SrIn4 [I4/mmm, #139] / r²SCAN+D3(BJ) / mean atomic volume 28.6 Å^3/atom
zinc-blende ZnS / r²SCAN+rVV10 / mean atomic volume 19.4 Å^3/atom; vs experiment: volume = 19.78 Å³/atom (diffraction)